Li6SbAs [I41/amd] by r²SCAN -> mean atomic volume 15.9 Å³/atom
SrPbBr2Cl2 [No. 115] by r2SCAN+rVV10 -> mean atomic volume 30.6 Å³/atom
Zr12AuAl3 [No. 123] by r²SCAN -> mean atomic volume 20.9 Å³/atom
FrCm(SO4)2 [No. 147] by r²SCAN -> mean atomic volume 18.9 Å³/atom
matlockite-type BaFBr [No. 129] by PET-MAD-S 1.6 (machine-learned potential) -> mean atomic volume 25.5 Å³/atom [expt.: volume = 25.20 Å³/atom (diffraction)]
InCo2AsP [No. 42] by MACE-MPA-0 (machine-learned potential) (remark: doubtful: it relaxed to a cell whose proportions differ from the given one's by over 8%) -> mean atomic volume 15.4 Å³/atom
La3MoAs5 [No. 62] by r2SCAN+rVV10 -> mean atomic volume 25.9 Å³/atom
dimolybdenum phosphide [No. 11] by r²SCAN -> mean atomic volume 14.8 Å³/atom
Ca2NbWO6 [P21/c] by r2SCAN+U -> mean atomic volume 12.2 Å³/atom
ordered Sn0.6Si0.4 [No. 160], +1.6% uniaxial strain parallel to [11-20] by N12 -> mean atomic volume 28.4 Å³/atom
magnesium boron nitride [No. 123], under biaxial strain of -1.6% in the (001) plane by GGA-PBEsol -> mean atomic volume 10.4 Å³/atom [expt.: unstrained Mg3BN3 (P63/mmc): volume = 12.46 Å³/atom (diffraction)]
Pb3Sn2Se5 [No. 139] by MS2 -> mean atomic volume 27.8 Å³/atom